Calculated properties

[r2SCAN meta-GGA] Ni2PtSi4 (R-3m) (remark: In frozen waves, with the same functional and other k-points, the mode nearest to the one at 252 cm⁻¹ lies at 237, so that frequency is doubtful): highest mode slope = 3.9 cm-1/GPa, highest mode Gruneisen parameter = 1.82, least Gruneisen parameter of modes from 50 cm-1 = 1.63, bulk modulus = 181 GPa
[DFT (PBEsol)] rock-salt TaC: volume = 10.9 Å³ per atom; vs measured: volume 11.04 Å³/atom (diffraction)
[r2SCAN+rVV10 with HSE06 band edges] RbHoS2(10-14) (R-3m) on top of BaZnOS(010) (Cmcm) (remark: 4f levels left out): valence offset (film less substrate) = 0.23 eV, conduction offset (film less substrate) = 0.00 eV
[r2SCAN+D3(BJ)] (10-10)-oriented Mo2Zn surface (P-3m1), 15.3 Å film: work function = 3.90 eV
[r2SCAN meta-GGA] LaSe on a ZnO(0001) substrate: interface energy = -2.04 J/m²
[r2SCAN+rVV10] HgAsP (P3m1): theoretical least direct gap = 1.11 eV, theoretical band gap with spin-orbit coupling = 0.41 eV
[r2SCAN meta-GGA] Ta5Co4P4 (I4/m): magnetic moment = 0.00 μB per atom
[HSE06 hybrid DFT] Pd9InSn2 (P-3m1): density of states within about 0.4 eV of the Fermi level = 0.352 states/eV per atom, shear modulus (Hill average) = 57.58 GPa, Young's modulus (Hill average) = 154.3 GPa, highest zone-centre vibration of the computed cell = 201.0 cm⁻¹, energy of mixing from Pd3Sn and Pd3In in the Pm-3m structure = -0.537 meV/atom, Poisson's ratio (Hill average) = 0.340
[r2SCAN with HSE06 band edges] a-Al2O3 with a crystalline Nb3TiC4 metal gate, interfacial oxygen 7 nm⁻² (remark: a learned potential made the glass; doubtful): hole barrier = 3.775 eV
[r2SCAN meta-GGA] Sr3GaN3 (R3m): electron mass (in the ab plane) = 0.25 m_e, electron mass (along c) = 0.36 m_e
[r2SCAN+rVV10 shifted to the HSE06 gap] BaH2I (Fmmm): onset of direct absorption at 1 per μm = 4.67 eV, theoretical onset above band gap = 0.77 eV, onset of direct absorption at 10 per μm = 4.95 eV, direct absorption at 589 nm = 0.00 per μm, efficiency of an ideal solar cell 0.5 μm thick by direct absorption = 0.0 %
[r2SCAN meta-GGA] La3Rh2Si4 (C2/m): states at the Fermi level = 0.63 per eV per atom
[r2SCAN meta-GGA] Zr2TiNiPd3As4 (Pm): formation energy = -0.85 eV per atom
[r2SCAN+rVV10] Tl2SnAs2Se6 (P-3): energy above hull = 0.0 meV/atom, cohesive energy = 3.11 eV/atom, density = 6.15 g/cm³, formation energy with spin-orbit coupling = -0.309 eV/atom
[HSE06 with spin–orbit coupling] 3R-MoS2 (R3m), electrons: highest power factor over relaxation time (300 K) = 23 ×10¹⁰ W/(m K² s), highest power factor over relaxation time (600 K) = 61 ×10¹⁰ W/(m K² s), highest power factor over relaxation time (900 K) = 97 ×10¹⁰ W/(m K² s)
[r2SCAN+rVV10] W(110) (Im-3m)/InAs(110) (F-43m) stack: shortest distance across = 2.51 Å, interface dipole = 1.02 eV
[HSE06 hybrid DFT] C14H12N2O4 (P-1): theoretical least direct gap = 3.63 eV, theoretical band gap with spin-orbit coupling = 3.61 eV
[r2SCAN+U] CuMoF6 (P-1), at 300 K: isochoric heat capacity = 2.69 MJ/(m³ K)
[HSE06 hybrid DFT] CaUMo4O16 (P2/c): theoretical band gap = 3.91 eV
[revPBE] zinc-blende SiC (remark: of the electrons alone, at long wavelengths): refractive index = 2.65, birefringence = 0.000; vs measured: refractive index 2.647 (β, at 589 nm); SiC (hexagonal (synthetic moissanite), P63mc): size of the birefringence 0.043 (single crystal, at 589 nm)
[r2SCAN meta-GGA] AlN (Pbam): density = 3.25 g/cm³, energy above competing phases = 10 meV/atom, cohesive energy = 5.81 eV/atom; vs measured: AlN (P63mc): density 3.3 g/cm³ (ceramic, 99% purity); AlN (wurtzite, P63mc): cohesive energy 5.835 eV per atom
[r2SCAN meta-GGA] Na2GeOsO6 (P1): mean Bader charge (Na) = 0.89 e, mean Bader charge (Ge) = 2.49 e, mean Bader charge (Os) = 2.54 e, mean Bader charge (O) = -1.13 e
[r2SCAN meta-GGA] 3R-AgInO2, Cd_In, 1 in 7: lattice constant a = 3.296 Å, lattice constant c = 18.88 Å, mean distance from the doped site to its 6 nearest neighbours = 2.294 Å, change in volume per atom = 0.333 %
[DFT-LDA] OsBi2 (Pnnm) (remark: doubtful: it includes the strain energy of another functional's geometry): formation energy = 0.40 eV per atom